First-principles data

r2SCAN+U predicts that sarcopside-type cobaltous phosphate has a rate of change of the band gap with pressure of -16.1 meV/GPa, a calculated band gap volume deformation potential of 1.61 eV, a calculated dE_g^dir/d ln V of 1.31 eV, a normalized volume derivative of the magnetic moment, (V/M)(dM/dV) of 0.05 and a bulk modulus (K) of 99.8 GPa. In the lab, Co3(PO4)2 (P21/c) shows a bulk modulus of 75 GPa (farringtonite-type monoclinic, 300 K, high-pressure powder XRD).
r²SCAN predicts that DyPS4 [I41/acd] (remark: 4f levels left out) has a rate of change of the band gap with pressure of 28.1 meV/GPa, a calculated band gap volume deformation potential of -1.27 eV, a calculated dE_g^dir/d ln V of -1.41 eV and a bulk modulus (K) of 45.2 GPa.
r²SCAN predicts that AgZnGaF$_6$ [P-31c, trigonal] has a rate of change of the band gap with pressure of -70.8 meV/GPa, a calculated band gap volume deformation potential of 3.45 eV, a calculated dE_g^dir/d ln V of 3.45 eV and a bulk modulus (K) of 48.7 GPa.
r2SCAN+rVV10 predicts that La$_2$ZrSe$_5$ [Pnma, orthorhombic] has a rate of change of the band gap with pressure of -8.0 meV/GPa, a calculated band gap volume deformation potential of 0.55 eV, a calculated dE_g^dir/d ln V of 0.55 eV and a bulk modulus (K) of 68.2 GPa.
r2SCAN+rVV10 gives Cs$_3$Bi$_7$Se$_{12}$ [Cm, monoclinic] a rate of change of the band gap with pressure of -18.2 meV/GPa, a calculated band gap volume deformation potential of 0.57 eV, a calculated dE_g^dir/d ln V of 0.57 eV and a bulk modulus (K) of 31.3 GPa.
r²SCAN gives Ba$_3$RhO$_5$ [P4/mbm, tetragonal] a rate of change of the band gap with pressure of -29.4 meV/GPa, a calculated band gap volume deformation potential of 2.23 eV, a calculated dE_g^dir/d ln V of 2.17 eV, a normalized volume derivative of the magnetic moment, (V/M)(dM/dV) of 0.08 and a bulk modulus (K) of 75.9 GPa.
r2SCAN+U gives sodium ferrite (NaFeO$_2$) [Pna2$_1$, orthorhombic] a rate of change of the band gap with pressure of 5.2 meV/GPa, a calculated band gap volume deformation potential of -0.39 eV, a calculated dE_g^dir/d ln V of -0.39 eV, a normalized volume derivative of the magnetic moment, (V/M)(dM/dV) of 0.07 and a bulk modulus (K) of 75.7 GPa.
r²SCAN gives dizinc stannate (Zn$_2$SnO$_4$) [Cmmm, orthorhombic] a rate of change of the band gap with pressure of 29.0 meV/GPa, a calculated band gap volume deformation potential of -4.76 eV, a calculated dE_g^dir/d ln V of -4.75 eV and a bulk modulus (K) of 164 GPa. In the lab, Zn2SnO4 (inverse cubic spinel, Fd-3m) shows a bulk modulus of 150 GPa (300 K, high-pressure synchrotron powder XRD).